With r2SCAN, we obtain for Ag3In3Al (#148) an energy of formation of 0.03 eV/atom.
Calculations on Mg4SeTe3 (#160) with MACE-MPA-0 (machine-learned potential) yield an energy of formation of -0.97 eV/atom.
With r2SCAN, we obtain for Y2Cu2O5 (Pna21) an energy of formation of -2.46 eV/atom. Experimentally, it has a formation enthalpy of -2210 kJ/mol (powder, 298.15 K).
Calculations on Mg3HgAg2 (#123) with SevenNet-0 (machine-learned potential) yield an energy of formation of -0.22 eV/atom.
With PET-MAD-S 1.6 (machine-learned potential), we obtain for RbLiHgTe2 (#119) an energy of formation of -0.90 eV/atom.
Calculations on YCuSnS3 (#40) with r2SCAN yield an energy of formation of -1.23 eV/atom.
Calculations on Mg2MoO5 (Cmcm) with r2SCAN yield an energy of formation of -2.51 eV/atom.
With PET-OMat-S (machine-learned potential), we obtain for C9Si (#160) an energy of formation of 0.28 eV/atom.
Calculations on potassium metaborate (#167) with r²SCAN+rVV10 yield an energy of formation of -2.50 eV/atom. Measurements on KBO2 (R-3c) find a formation enthalpy of -981.6 kJ/mol (298.15 K).
With PBEsol, we obtain for In5N2PAs2 (#160) an energy of formation of 0.08 eV/atom.
Calculations on WCo8 (#139) with LDA (remark: doubtful: it includes the strain energy of another functional's geometry) yield an energy of formation of 0.05 eV/atom.
With r2SCAN, we obtain for Ba3Ga2Al3 (#194) an energy of formation of -0.42 eV/atom.